First-principles data

At the PBEsol+DMFT level, AlPtRuTi (space group No. 119) shows a γel of 2.708 mJ/(mol K²).

According to r²SCAN, Zn8Y (space group No. 139) has a hull distance of 173 meV atom⁻¹, a cohesive energy of 1.88 eV/atom, an electronic DOS g(EF) of 0.29 per eV per atom, a band-structure Sommerfeld coefficient γ_band of 6.21 mJ/(mol K²) and a crystallographic density Dx of 7.01 g/cm^3.

According to r2SCAN+rVV10, TaMnS4 (space group No. 31) has a hull distance of 32 meV atom⁻¹, a cohesive energy of 5.00 eV/atom, an electronic DOS g(EF) of 0.31 per eV per atom, a band-structure Sommerfeld coefficient γ_band of 4.38 mJ/(mol K²), a crystallographic density Dx of 5.26 g/cm^3 and a ΔEf with SOC of -0.977 eV/atom.

According to r²SCAN, Ba3Ge5 (space group No. 63) has a hull distance of 13 meV atom⁻¹, a cohesive energy of 3.83 eV/atom, an electronic DOS g(EF) of 0.44 per eV per atom, a band-structure Sommerfeld coefficient γ_band of 8.32 mJ/(mol K²) and a crystallographic density Dx of 5.51 g/cm^3.

According to r²SCAN, Ca3Y2Si3O12 (space group Ia-3d) has a molar heat capacity at constant volume at 50 K of 38 J/(mol K), a molar heat capacity at constant volume at 100 K of 132 J/(mol K), a molar heat capacity at constant volume at 200 K of 274 J/(mol K), a molar heat capacity at constant volume at 298 K of 354 J/(mol K), a molar heat capacity at constant volume at 600 K of 448 J/(mol K) and a molar heat capacity at constant volume at 1000 K of 480 J/(mol K).

According to PBEsol+DMFT, W2Co (space group Cmcm) has a γel of 5.298 mJ/(mol K²).

According to r2SCAN+U, MnTaWO6 (space group P42nm) has a molar heat capacity at constant volume at 50 K of 26.1 J/(mol K), a molar heat capacity at constant volume at 100 K of 71.1 J/(mol K), a molar heat capacity at constant volume at 200 K of 136.8 J/(mol K), a molar heat capacity at constant volume at 298 K of 171.9 J/(mol K), a molar heat capacity at constant volume at 600 K of 207.9 J/(mol K) and a molar heat capacity at constant volume at 1000 K of 217.8 J/(mol K).

According to r2SCAN+U, CoCaSi4O10 (space group No. 68) has a molar heat capacity at constant volume at 50 K of 42 J/(mol K), a molar heat capacity at constant volume at 100 K of 104 J/(mol K), a molar heat capacity at constant volume at 200 K of 200 J/(mol K), a molar heat capacity at constant volume at 298 K of 259 J/(mol K), a molar heat capacity at constant volume at 600 K of 344 J/(mol K) and a molar heat capacity at constant volume at 1000 K of 376 J/(mol K).

According to r²SCAN, CoSc2As (space group No. 11) has a hull distance of 137 meV atom⁻¹, a cohesive energy of 4.72 eV/atom, an electronic DOS g(EF) of 0.27 per eV per atom, a band-structure Sommerfeld coefficient γ_band of 2.56 mJ/(mol K²) and a crystallographic density Dx of 5.31 g/cm^3.

At the r²SCAN level, Ti3AlC4 (space group Pm-3m) shows a molar heat capacity at constant volume at 50 K of 5.6 J/(mol K), a molar heat capacity at constant volume at 100 K of 36.0 J/(mol K), a molar heat capacity at constant volume at 200 K of 101.6 J/(mol K), a molar heat capacity at constant volume at 298 K of 140.8 J/(mol K), a molar heat capacity at constant volume at 600 K of 181.6 J/(mol K) and a molar heat capacity at constant volume at 1000 K of 192.8 J/(mol K).

At the PBEsol+DMFT level, IrTiZr (space group No. 74) shows a γel of 6.126 mJ/(mol K²).

According to PBEsol+DMFT, Al6PtNiCo4 (space group No. 12) has a γel of 39.66 mJ/(mol K²).

According to r2SCAN+rVV10, AuLaCaTe3 (space group No. 63) has a molar heat capacity at constant volume at 50 K of 84.0 J/(mol K), a molar heat capacity at constant volume at 100 K of 126.0 J/(mol K), a molar heat capacity at constant volume at 200 K of 142.8 J/(mol K), a molar heat capacity at constant volume at 298 K of 146.4 J/(mol K), a molar heat capacity at constant volume at 600 K of 148.8 J/(mol K) and a molar heat capacity at constant volume at 1000 K of 149.4 J/(mol K).

At the r²SCAN level, BaN2 (space group No. 139) shows a S(298.15 K) of 82.32 J/(mol K).

According to r²SCAN, Pd6Ca2SiP (space group No. 59) has a hull distance of 96 meV atom⁻¹, a cohesive energy of 4.44 eV/atom, an electronic DOS g(EF) of 0.36 per eV per atom, a band-structure Sommerfeld coefficient γ_band of 8.5 mJ/(mol K²) and a crystallographic density Dx of 6.92 g/cm^3.

According to r2SCAN, harmonic, at constant volume, CdAl2 (space group P-3m1) has a harmonic phonon specific heat Cph at 298 K using the r2SCAN functional of 70.5 J/(mol K).

According to r²SCAN, Rh2Ba2Si (space group No. 15) has a hull distance of 77 meV atom⁻¹, a cohesive energy of 4.46 eV/atom, an electronic DOS g(EF) of 0.62 per eV per atom, a band-structure Sommerfeld coefficient γ_band of 7.35 mJ/(mol K²) and a crystallographic density Dx of 6.76 g/cm^3.

At the PBEsol+DMFT level, Heusler SnCo2Sc (+3% biaxial strain in the (001) plane, other dimensions held) shows a γel of 35.492 mJ/(mol K²).

According to PBEsol+DMFT, NbHf3C2N2 (space group No. 187) (on the lattice of Hf3ZrC2N2) has a γel of 4.864 mJ/(mol K²).

At the r²SCAN level, marcasite FeTe2 (at 4.5 GPa) shows a frequency of the lowest Γ-point optical mode (negative values denote imaginary frequencies) of 119.6 cm^-1, a mean linear expansion coefficient α at 300 K of 7.686 ppm/K, a macroscopic Grüneisen parameter at 300 K of 1.452, a heat capacity at constant pressure (300 K) of 70.20 J/(mol K) and a S(298.15 K) of 90.09 J/(mol K). Measurements on FeTe2 (Pnnm) at ambient pressure find a heat capacity of 17.6 cal/(mol K) (298 K) and a standard entropy of 100 J/(mol K) (298.15 K, evaluated compilation).

According to PBEsol+DMFT, B2 CoTi (space group No. 221) (+2.25% shear strain between [001] and [110]) has a γel of 10.806 mJ/(mol K²).

At the r2SCAN+rVV10 level, Ba4BiTe2 (space group I41/amd) shows a hull distance of 109 meV atom⁻¹, a cohesive energy of 3.89 eV/atom, an electronic DOS g(EF) of 0.29 per eV per atom, a band-structure Sommerfeld coefficient γ_band of 4.76 mJ/(mol K²), a crystallographic density Dx of 5.21 g/cm^3 and a ΔEf with SOC of -1.533 eV/atom.

According to r²SCAN, Ga2ZnAu4 (space group No. 166) has a hull distance of 74 meV atom⁻¹, a cohesive energy of 3.10 eV/atom, an electronic DOS g(EF) of 0.26 per eV per atom, a band-structure Sommerfeld coefficient γ_band of 4.34 mJ/(mol K²), a crystallographic density Dx of 13.51 g/cm^3 and a ΔEf with SOC of -0.131 eV/atom.

According to PBEsol+DMFT, a (10-10)-oriented surface of PdCo2 (space group No. 189) (7.8 Å film) has a γel of 94.02 mJ/(mol K²).

According to r²SCAN, beta-USi2 has a hull distance of 0.0 meV atom⁻¹, a cohesive energy of 5.36 eV/atom, an electronic DOS g(EF) of 0.69 per eV per atom, a band-structure Sommerfeld coefficient γ_band of 4.89 mJ/(mol K²), a crystallographic density Dx of 8.77 g/cm^3 and a ΔEf with SOC of -0.444 eV/atom. As measured, USi2 (P6/mmm) has a density of 9.25 g/cm³ (β, hexagonal, X-ray density). As measured, USi2 (phase not stated) has a formation enthalpy of -30.6 kcal/mol (298 K).

At the r2SCAN+rVV10 level, CdTl2CsCl5 (space group No. 140) shows a molar heat capacity at constant volume at 50 K of 133.2 J/(mol K), a molar heat capacity at constant volume at 100 K of 183.6 J/(mol K), a molar heat capacity at constant volume at 200 K of 211.5 J/(mol K), a molar heat capacity at constant volume at 298 K of 217.8 J/(mol K), a molar heat capacity at constant volume at 600 K of 223.2 J/(mol K) and a molar heat capacity at constant volume at 1000 K of 224.1 J/(mol K).

According to r²SCAN, Ni14CrW (space group No. 123) has a hull distance of 36 meV atom⁻¹, a cohesive energy of 4.77 eV/atom, an electronic DOS g(EF) of 1.15 per eV per atom, a band-structure Sommerfeld coefficient γ_band of 43.2 mJ/(mol K²), a crystallographic density Dx of 10.05 g/cm^3 and a ΔEf with SOC of 0.018 eV/atom.

At the r²SCAN level, low-cristobalite GaPO4 shows a frequency of the lowest Γ-point optical mode (negative values denote imaginary frequencies) of 68.75 cm^-1, a mean linear expansion coefficient α at 300 K of 15.58 ppm/K, a macroscopic Grüneisen parameter at 300 K of 0.457, a heat capacity at constant pressure (300 K) of 96.36 J/(mol K) and a S(298.15 K) of 105.18 J/(mol K). As measured, GaPO4 (P3121) has a standard entropy of 105 J/(mol K) (298 K). As measured, GaPO4 (alpha-quartz type, P3121) has a heat capacity of 92.4 J/(mol K) (single crystal, 298 K). As measured, GaPO4 (high cristobalite, cubic, F-43m) has a linear thermal expansion coefficient of 7.17 10⁻⁶/K (above transition at 605 C, high-temperature XRD).

At the r²SCAN level, Zn2CuNi (space group No. 123) shows a hull distance of 9 meV atom⁻¹, a cohesive energy of 3.05 eV/atom, an electronic DOS g(EF) of 0.40 per eV per atom, a band-structure Sommerfeld coefficient γ_band of 3.76 mJ/(mol K²) and a crystallographic density Dx of 8.73 g/cm^3.

According to r²SCAN, TaCu3Te2S2 (space group No. 35) has a molar heat capacity at constant volume at 50 K of 68.0 J/(mol K), a molar heat capacity at constant volume at 100 K of 129.6 J/(mol K), a molar heat capacity at constant volume at 200 K of 173.6 J/(mol K), a molar heat capacity at constant volume at 298 K of 186.4 J/(mol K), a molar heat capacity at constant volume at 600 K of 196.0 J/(mol K) and a molar heat capacity at constant volume at 1000 K of 198.4 J/(mol K).

At the PBEsol+DMFT at 600 K with a fixed double counting level, Ta2Ti4C5 (space group No. 12) shows a relative DMFT spectral weight of the magnetic ions at the poorer gap edge (taken as 0 for no gap or a gap set by a wide band) of 0.00 % and an electronic heat capacity coefficient by DMFT of 9.1 mJ/(mol K²).

At the r²SCAN level, Y2ZnSe (space group R-3m) shows a hull distance of 58 meV atom⁻¹, a cohesive energy of 4.23 eV/atom, an electronic DOS g(EF) of 0.51 per eV per atom, a band-structure Sommerfeld coefficient γ_band of 4.84 mJ/(mol K²) and a crystallographic density Dx of 5.43 g/cm^3.